Computed values

At the r2SCAN level, CeRuAsO (P4/nmm) shows a volume of 17.2 Å3/atom.

At the N12 level, VNi$_{6}$Bi (P4/mmm) (biaxially strained by -2% in the (001) plane) shows a volume of 12.0 Å3/atom.

At the PET-OMat-S (machine-learned potential) level, CrMoCN (P$\bar{3}$m1) shows a volume of 9.2 Å3/atom.

According to rev-vdW-DF2, 1T-VSeS (superlattice, 1/1 stacking) has a volume of 18.1 Å3/atom.

According to r2SCAN, Ti2Ni2Pd (P4/mbm) has a volume of 13.5 Å3/atom.

At the r2SCAN level, NbTi$_{2}$C$_{2}$N (Amm2) shows a volume of 10.7 Å3/atom.

According to BEEF-vdW, KSr$_{3}$Zn$_{2}$ (P4mm) has a volume of 41.0 Å3/atom.

At the SevenNet-l3i5 (machine-learned potential) level, SrIrFeGe$_{2}$ (F222) shows a volume of 19.1 Å3/atom.

According to PET-MAD-S 1.6 (machine-learned potential), Ca$_{2}$NF (I4$_{1}$/amd) has a volume of 15.4 Å3/atom.

According to r2SCAN, B$_{6}$NP$_{5}$ (Pmm2) has a volume of 10.7 Å3/atom.

According to HSE06, Ga$_{4}$AlP$_{2}$Bi$_{2}$Sb (Cm) has a volume of 26.2 Å3/atom.

At the LDA level, SnSi$_{3}$ (Pmmn) (biaxially strained by -2.25% in the (010) plane) shows a volume of 22.2 Å3/atom.

At the r2SCAN level, In (I4/mmm) (+3% biaxial strain in the (100) plane) shows a volume of 27.3 Å3/atom. Experiment gives unstrained In (I4/mmm) a volume of 26.14 Å³/atom (diffraction).

According to PET-OMat-S (machine-learned potential), TaIrZn2 (I-4m2) has a volume of 15.2 Å3/atom.

At the PET-OMat-S (machine-learned potential) level, IrAgPtNiAl$_{4}$ (Pmmm) shows a volume of 14.3 Å3/atom.

According to GFN1-xTB (tight binding), Ru has a volume of 14.1 Å3/atom. As measured, it has a volume of 13.57 Å³/atom (diffraction).

According to PET-OMat-S (machine-learned potential), Y$_{3}$SiN (Pm$\bar{3}$m) has a volume of 20.7 Å3/atom.

According to r2SCAN, CsPd$_{3}$GeSi (P$\bar{6}$m2) has a volume of 20.5 Å3/atom.

At the PET-OMat-S (machine-learned potential) level, Mn$_{3}$NiS$_{6}$ (R$\bar{3}$) shows a volume of 15.9 Å3/atom.

At the r2SCAN level, FeSi-type RuSi (uniaxial strain ∥ [001]: +3%) shows a volume of 13.1 Å3/atom.

According to r2SCAN, MgCaTe$_{2}$ (P4/mmm) has a volume of 29.7 Å3/atom.

According to r2SCAN, a random alloy of Y0.375Bi0.625VO4 (I41/amd) has a volume of 13.9 Å3/atom.

According to SOGGA, NbRuCoAl (F$\bar{4}$3m) has a volume of 13.6 Å3/atom.

According to PBEsol, ThCs2I6 (No. 164) has a volume of 46.0 Å3/atom.

At the r2SCAN level, Li$_{2}$AuSn (F$\bar{4}$3m) shows a volume of 17.0 Å3/atom. In the lab, it shows a volume of 16.68 Å³/atom (diffraction).

At the r²SCAN+rVV10 level, Ca$_{2}$Al$_{3}$O$_{6}$F (P$\bar{1}$) shows a volume of 12.4 Å3/atom.

At the HSE06 level, V$_{3}$Se (Pm$\bar{3}$n) shows a volume of 12.7 Å3/atom.

According to r2SCAN, Li$_{6}$Cu$_{5}$AuAs$_{2}$OCl$_{2}$ (P4/mmm) (treated as non-magnetic) has a volume of 14.2 Å3/atom.

At the r2SCAN level, Mn$_{2}$As$_{3}$ (C2/m) shows a volume of 18.4 Å3/atom.

According to PET-OMat-S (machine-learned potential), B19 WIr (Pmma) (biaxially strained by -0.8% in the (001) plane) has a volume of 15.0 Å3/atom. Measurements on unstrained WIr (Pmma) find a volume of 14.78 Å³/atom (diffraction).

According to rSCAN, Cd$_{3}$SnTe$_{4}$ (Pm$\bar{3}$m) has a volume of 29.0 Å3/atom.

According to r²SCAN+rVV10, C$_{32}$H$_{16}$GeI$_{4}$N$_{8}$ (P$\bar{1}$) has a volume of 12.4 Å3/atom.